DFT results

Q: What does r²SCAN give for tetragonal Ag6Sr2P5 (space group I4/mmm)?
A: The V/N is 19.8 Å³ per atom.

Q: What does r²SCAN give for orthorhombic Ir5Ba2B4 (space group Fmmm)?
A: The V/N is 15.2 Å³ per atom.

Task: estimate the BEEF-vdW result for rhombohedral arsenic triiodide (space group R-3).
Answer: V/N 48.4 Å³ per atom
As measured, AsI3 (R-3) has a volume of 40.19 Å³/atom (diffraction).

Task: estimate the PET-OMat-S (machine-learned potential) result for tetragonal PtCo8 (space group I4/mmm).
Answer: V/N 11.5 Å³ per atom